According to r²SCAN + spin-orbit coupling, electron transport in BaTeO4 (P2_1/c) has a Seebeck coefficient S at room temperature and doping concentration 1e+18 cm⁻³ of -425 μV/K, a Seebeck coefficient S at room temperature and doping concentration 1e+19 cm⁻³ of -233 μV/K, a Seebeck coefficient S at room temperature and doping concentration 1e+20 cm⁻³ of -83 μV/K and a Seebeck coefficient S at room temperature and doping concentration 1e+21 cm⁻³ of -20 μV/K.
According to r²SCAN, Y2Pt9Ge (P4/mmm) has an atomic volume of 16.5 Å^3/atom.
At the r²SCAN shifted to the HSE06 gap level, Gd3(BO3)2F3 (C2/c) shows a long-wavelength index of refraction of 1.72, an optical permittivity ε_opt of 2.96, a real part of the complex refractive index at 589 nm of 1.73, a long-wavelength refractive-index anisotropy of 0.027, a birefringence at 589 nm of 0.027 and an Abbe number Vd of 86.
According to HSE, the Ni_Al defect in YPd2Al (P6_3/mmc) (1 in 8) (remark: doubtful) has a substitutional energy of 1.70 eV.
At the r²SCAN level, RhPt2 (I4/mmm) shows a μ0M of 0.52 T and a spin polarisation at the Fermi level of 11 %.
At the RPA@r²SCAN level, Ti4ZnCoN2 (Amm2) (remark: doubtful: the cell and its end members may not have kept one structure) shows a Ti2ZnN–Ti2CoN mixing energy (Cmcm endmembers as reference) of -16.32 meV atom⁻¹.
At the r²SCAN+rVV10 level, a sheet of Ag2HfCl6 (P-31m) (2 layers) shows a cleavage energy of 0.20 J/m2.
At the r²SCAN shifted to the HSE06 gap level, AlW4Se8 (F-43m) shows a long-wavelength index of refraction of 3.34, an optical permittivity ε_opt of 11.2, a real part of the complex refractive index at 589 nm of 3.76, a direct absorption edge (α = 1 μm⁻¹) of 1.05 eV, a calculated onset–gap separation (E_onset − E_gap) of 0.17 eV and a direct absorption edge (α = 10 μm⁻¹) of 1.31 eV.
According to r²SCAN + spin-orbit coupling, Fe7Co2 (P-3m1) has a cobalt orbital moment m_orb for S ∥ c of 0.067 μ_B and an orbital moment per Co atom (M ∥ a) of 0.066 μ_B.
At the r²SCAN+rVV10 level, Al2PuCl8 (C2/c) shows a shortest Al–Cl bond length of 2.09 angstrom and a shortest Pu–Cl bond length of 2.88 angstrom.
According to r²SCAN, Rb3CuO3 (P-1) has a heat of formation of -1.17 eV per atom.
At the HSE level, C6H5O3N (P21/m) shows a calculated Eg of 3.66 eV.
At the r²SCAN level, InAs (P4_2/mnm) (remark: without LO-TO splitting) shows a highest-frequency Γ mode without LO–TO splitting of 234 1/cm. Experiment gives InAs (F-43m) a highest zone-centre phonon of 216.3 cm⁻¹ (Raman line scan).
At the r²SCAN level, BaSi7N10 (Pc) shows a second-order elastic constant C44 of 100 GPa, a second-order elastic constant C55 of 118 GPa, a second-order elastic constant C66 of 118 GPa, a second-order elastic constant C15 of -15.1 GPa, a second-order elastic constant C25 of -17.6 GPa and a second-order elastic constant C35 of -10.0 GPa.
According to r²SCAN with HSE06 band edges, the O_i defect in low-temperature La2WO6 (remark: further charges may be stable) has a (+2/0) level relative to the valence band maximum of 1.27 eV, a (+2/0) level's depth below the conduction band minimum of 3.48 eV, a (0/−2) level relative to the valence band maximum of 2.38 eV and a (0/−2) level's depth below the conduction band minimum of 2.37 eV.
At the r²SCAN+rVV10 level, SrCaIr2Fe2Sn4 (C222) (remark: not the ground state) shows an average DOS within approximately ±0.2 eV of the Fermi level of 0.527 states/eV per atom, an electron spin polarization in an energy window around EF of -2.56 % and a maximum atom-resolved spin moment of 3.044 μ_B.
At the vdW-DF2 level, ZrSn2S6 (P-31m) shows a heat of formation of -0.81 eV per atom.
According to r²SCAN+rVV10, CdAlBiTe (R3m) has an electric field gradient Vzz at Cd of -5.00 ×10²¹ V/m², a ηQ(Cd) of 0.00, an electric field gradient Vzz at Al of 0.88 ×10²¹ V/m², a ηQ(Al) of 0.00, an Al quadrupolar coupling constant CQ (absolute value) of 3.12 MHz and a highest-frequency Al NQR line of 0.937 MHz.
According to r²SCAN, LiSrBO3 (P2_1/c) (at 600 K) has an intragrain lattice thermal conductivity along a for a grain size of 100 nm of 1.2 W/(m·K), a lattice thermal conductivity along the b axis within a single 100 nm grain of 1.7 W/(m·K) and a lattice thermal conductivity along the c axis within a single 100 nm grain of 1.4 W/(m·K).
According to r²SCAN, Mg2TiSiN4 (Pmn21) (+1% biaxial strain in the (001) plane) has an E_strained − E_unstrained of 1.958 meV atom⁻¹ and an average in-plane stress (σxx + σyy)/2 (tensile > 0) of 2.850 GPa.
At the r²SCAN level, MgHfPt2 (P4/mmm) shows a shortest Hf–Pt bond length of 2.80 angstrom and a shortest Mg–Pt bond length of 2.84 angstrom.
At the r²SCAN+D3(BJ) level, a neutral Si vacancy in Y8Si3Te3Se (R-3m) (30-atom cell, from the pure elements) shows a defect formation enthalpy ΔHf of 2.73 eV.
At the r²SCAN level, Y6WO12 (R-3) shows a band center of the strongest IR absorption of 327 1/cm, an integrated IR intensity (strongest peak) of 4943 km/mol, a ΣI_IR of 20180 km/mol and a highest polar longitudinal optical phonon frequency of 698 1/cm.
At the r²SCAN level, Ba3NdRu2O9 (P6_3/m) shows a mean Bader basin volume V_Bader of Ba of 23.5 Å^3, a mean Bader basin volume V_Bader of Nd of 15.7 Å^3, a mean Bader basin volume V_Bader of Ru of 9.9 Å^3 and a mean Bader basin volume V_Bader of O of 13.6 Å^3.